Computed values

When chalcopyrite silver gallium sulfide (I-42d, tetragonal) is calculated with DFT-LDA, the v_L is 4.78 km s⁻¹, the transverse sound velocity v_t is 2.20 km s⁻¹ and the θ_Debye is 268 K. Experiment gives it a Debye temperature of 255 K (T → 0 K).
When glassy Si-Mg-B-O-N (cation ratio Si:Mg:B = 54:40:6, N/(N+O) = 0.35) is calculated with r2SCAN+rVV10 (remark: a learned potential made the glass), the v_L is 7.72 km s⁻¹ and the transverse speed of sound is 4.32 km s⁻¹.
We ran revPBE on zinc-blende CdS (F-43m) and found that its v_L is 4.01 km s⁻¹, its transverse sound velocity v_t is 1.98 km s⁻¹ and its θ_Debye is 218 K. In the lab, CdS (hexagonal, point group 6mm, P63mc) shows a longitudinal speed of sound of 4500 m/s, or 4.5 km/s (single crystal, extensional mode) and a transverse speed of sound of 1800 m/s (single crystal, shear mode). In the lab, CdS (wurtzite, P63mc) shows a Debye temperature of 219.32 K (from elastic constants).
We ran vdW-DF-cx on DyCuGe (P63mc) and found that its v_L is 4.50 km s⁻¹, its transverse sound velocity v_t is 2.64 km s⁻¹ and its θ_Debye is 328 K.
When TmNi2B2C (I4/mmm) is calculated with r2SCAN+D3, the v_L is 6.14 km s⁻¹, the transverse sound velocity v_t is 3.16 km s⁻¹ and the θ_Debye is 477 K. Experiment gives TmNi2B2C (phase not stated) a Debye temperature of 320 K (1.5 to 400 K, calorimetric, specific heat).
We ran rVV10 on orthorhombic iodine and found that its v_L is 2.38 km s⁻¹, its transverse sound velocity v_t is 1.34 km s⁻¹ and its θ_Debye is 115 K. In experiments on I (Cmce), the Debye temperature is 106 K (calorimetric, heat capacity Debye fit).
We ran r2SCAN+rVV10 on an amorphous solid of 47.7% Li2O, 52.3% B2O3 by moles (remark: a learned potential made the glass) and found that its v_L is 5.96 km s⁻¹ and its transverse speed of sound is 3.39 km s⁻¹.
We ran r2SCAN+rVV10 on glassy Si0.54B0.27Zn0.14Ca0.05Ox (remark: a learned potential made the glass) and found that its v_L is 4.90 km s⁻¹ and its transverse speed of sound is 2.85 km s⁻¹.
We ran RPBE on LaNiC2 (Amm2) and found that its v_L is 5.85 km s⁻¹, its transverse sound velocity v_t is 3.36 km s⁻¹ and its θ_Debye is 454 K. Measurements on it find a Debye temperature of 445 K (orthorhombic Amm2, calorimetric, low-temperature specific heat).
When zinc-blende ZnTe is calculated with DFT (r2SCAN), the v_L is 3.86 km s⁻¹. In experiments on ZnTe (F-43m), the longitudinal speed of sound is 3.8 km/s (298 K).
We ran r2SCAN+rVV10 on glassy Si-B-O-N (cation ratio Si:B = 75:25, N/(N+O) = 0.65) (remark: a learned potential made the glass) and found that its v_L is 8.50 km s⁻¹ and its transverse speed of sound is 4.88 km s⁻¹.